Crystal, Symmetry, Case, expt., Functional, Remark, Result
Zr₂HfN, "R3̄m, no. 166", -, -, DFT (r2SCAN), -, single-crystal elastic constant C11 299 GPa; single-crystal elastic constant C12 74.3 GPa; single-crystal elastic constant C13 63.3 GPa; single-crystal elastic constant C33 281 GPa; single-crystal elastic constant C44 51.0 GPa; single-crystal elastic constant C14 35.0 GPa
PbRb₂I₂Br₂, "I4/mmm, no. 139", -, -, r2SCAN+rVV10, -, Vzz at the I nucleus 15.9 ×10²¹ V/m²; I-site field-gradient asymmetry parameter 0.00; absolute value of eQV_zz/h at the iodine nucleus 264 MHz; highest NQR transition frequency for I 79.2 MHz; Vzz at the Br nucleus 17.5 ×10²¹ V/m²; Br-site field-gradient asymmetry parameter 0.33
AlMgYSe₄, "Imma, no. 74", -, -, r2SCAN+rVV10, -, bulk elastic modulus 67 GPa
TaTl₂RbI₈, "P2/m, no. 10", -, -, r2SCAN+rVV10, -, energy above the hull (EAH) 57 meV/atom; cohesive energy Ec 2.87 eV atom⁻¹; density ρ 5.51 g cm⁻³; heat of formation with spin-orbit effects included -0.710 eV atom⁻¹
I41/amd CaCrO4(110) on Pmn21 Cu2HgSiS4(110), -, -, -, r2SCAN+rVV10 with HSE06 band edges, -, valence-band offset (CaCrO₄ minus Cu₂HgSiS₄) -2.53 eV; conduction-band offset (CaCrO₄ minus Cu₂HgSiS₄) -0.614 eV
KH₃Cl₄, "R3̄c, no. 167", -, -, DFT (r2SCAN), -, average volume per atom 21.3 Å^3/atom
CaY3Ir, P21/m, -, -, DFT (r2SCAN), -, DOS at the Fermi level (SOC included) 0.82 per eV per atom; cohesive energy including spin-orbit coupling 4.57 eV atom⁻¹
NpMnBaO₅, "C2/c, no. 15", -, -, r2SCAN+U, -, electron density-of-states effective mass 1.5 m_e; conduction-band effective DOS at 300 K 4.8e+19 cm⁻³; separation between the lowest conduction band and the next one of the same spin 0.08 eV; exchange splitting between the conduction band minima of the two spin channels 0.38 eV; hole eff. mass 2.6 m_e; valence band DOS mass 2.1 m_e
MnZr, "Fd3̄m, no. 227", -, -, DFT (r2SCAN), -, mean Bader basin volume V_Bader of Zr 19.3 Å3; mean Bader basin volume V_Bader of Mn 17.8 Å3
RuWV₂, "P4/mmm, no. 123", -, -, DFT (r2SCAN), -, highest NQR transition frequency for Ru 14.8 MHz
monoclinic ZrO₂, "P2₁/c, no. 14", pair made of an O monovacancy and F incorporated on the O sublattice, -, DFT (r2SCAN), -, ε(+3/+2) − Ev 2.76 eV; ε(+2/+1) − Ev 3.12 eV; ε(+1/0) − Ev 3.88 eV; ε(0/−1) − Ev 4.21 eV
TlGeSbCl₆, "P312, no. 149", -, -, WC, -, formation energy from the elements -0.89 eV atom⁻¹
PtFeNb₂, "P4/mmm, no. 123", -, -, DFT (r2SCAN), -, "lightness (L*) 81; color coordinate a* 1; CIELAB b* (+ yellow, − blue) 1; metric chroma C*ab 1"
CuLuS₂, "P3m1, no. 156", -, -, DFT (r2SCAN), -, barycentre of the filled part of the S 3p band referenced to the valence band edge Ev -3.66 eV
scheelite-type MoPbO₄, -, -, -, r2SCAN+SOC, -, hole-band spin splitting 0.00 meV; valence-band spin-splitting constant 0.00 eV Å; spin-orbit-induced spin splitting in the conduction band 0.00 meV; coefficient α of the linear-in-k spin splitting in the conduction band 0.00 eV Å
Pd₁₂Zr₃Mg, "P4/mmm, no. 123", "neutral Mg antisite on the Pd site (site 3 of 5), vs. pure elements, 32 atoms/cell", -, r2SCAN+SOC, doubtful: it includes the strain energy of another functional's geometry, defect formation energy 1.02 eV
La4FeGa3O12, P-1, -, -, r2SCAN+U, -, single-crystal elastic constant C11 325 GPa; single-crystal elastic constant C12 116 GPa; single-crystal elastic constant C13 146 GPa; single-crystal elastic constant C22 275 GPa; single-crystal elastic constant C23 110 GPa; single-crystal elastic constant C33 274 GPa
GaAl4P2As3, I-4m2, "(100) surface, 4.0 Å film", -, HISS, -, surface IP 6.41 eV
La6MgGe2S14, P3, electrons, -, r2SCAN+SOC, -, maximum PF/τ at 300 K 7.8 ×10¹⁰ W/(m K² s); maximum PF/τ at 600 K 16 ×10¹⁰ W/(m K² s); maximum PF/τ at 900 K 19 ×10¹⁰ W/(m K² s)
ZnNiLa₂, "Amm2, no. 38", +3% (001) biaxial strain, -, AM05, -, average volume per atom 24.1 Å^3/atom
Rb₄PoO, "Cmcm, no. 63", -, -, r2SCAN+rVV10 shifted to the HSE06 gap, -, theoretical absorption onset relative to the band gap 0.21 eV; threshold energy for direct absorption of 10 per micrometer 3.15 eV; absorption coefficient at 589 nm from direct transitions 1.2 per μm; photovoltaic efficiency limit of a 0.5 μm film from direct optical transitions 18.2 %
AlZnBS₄, "I4̄, no. 82", mobile holes (h⁺), -, r2SCAN+SOC, -, maximum PF/τ at 300 K 24 ×10¹⁰ W/(m K² s); maximum PF/τ at 600 K 46 ×10¹⁰ W/(m K² s); maximum PF/τ at 900 K 52 ×10¹⁰ W/(m K² s)
ZrAg₂CdS₄, "I4̄, no. 82", -, -, DFT (PBEsol), -, lowest zone-center optical phonon frequency (negative if imaginary) 28.27 cm^-1
zinc-blende CdTe, -, W incorporated on the Cd sublattice, -, hybrid DFT (HSE06), -, "ZPL (e⁻ capture at q = +2) 0.86 eV; Franck–Condon shift for electron capture at charge +2 0.30 eV; avg. phonon energy (e⁻ capture at q = +2) 15 meV; S (Huang–Rhys, lower bound) for e⁻ capture at q = +2 20.0; classical NMP barrier (e⁻ capture, initial charge state +2) 0.25 eV; peak photon energy emitted if electron capture by the +2 charge state is radiative 0.55 eV"
AgLa₃SiSe₇, "P6₃, no. 173", calculated at 600 K, -, DFT (r2SCAN), -, cutoff frequency for 50% of the phonon heat transport in 100 nm grains 38 cm^-1; cutoff frequency for 90% of the phonon heat transport in 100 nm grains 84 cm^-1
SnBa₃P₃ (100) surface, "P2₁/c, no. 14", Ba termination above SnP, -, r2SCAN+rVV10, -, directionally averaged tensile surface stress 0.3 N/m
AgMgF₄ (001) surface, "P2₁/c, no. 14", 5.4-Å-thick slab, -, DFT (r2SCAN), -, average nearest-neighbor distance ⟨dNN⟩ 1.948 Å; extent of the slab's atomic coordinates along the surface normal 4.385 Å; closest atom–atom distance 1.902 Å
C₈H₆BrIN₂O₃, "P1̄, no. 2", -, -, r2SCAN+rVV10, -, energy above the hull (EAH) 420 meV/atom; cohesive energy Ec 4.73 eV atom⁻¹; density ρ 2.49 g cm⁻³; heat of formation with spin-orbit effects included -0.120 eV atom⁻¹
Nb₇Zr, "R3̄m, no. 166", -, -, PBEsol+DMFT at 600 K with a fixed double counting, -, magnetic-ion share of the DMFT DOS at the gap edge where that share is smaller (0 if gapless or if a wide band sets the gap) 0.00 %
α-WB, I41/amd, -, volume = 10.27 Å³/atom (diffraction), DFT (r2SCAN), -, average volume per atom 10.3 Å^3/atom
ZnPt(CN)6, Fm-3m, -, -, DFT (r2SCAN), -, bulk elastic modulus 58 GPa
GaNiAgF₆, "P3̄1c, no. 163", -, -, r2SCAN+U and HSE06, -, high-frequency dielectric constant ε∞ 2.26; ionic part of the relative permittivity 3.18; index of refraction 1.50; double refraction 0.033; below-gap reflectance 0.040; electronic polarizability 8.57 Å³ per formula unit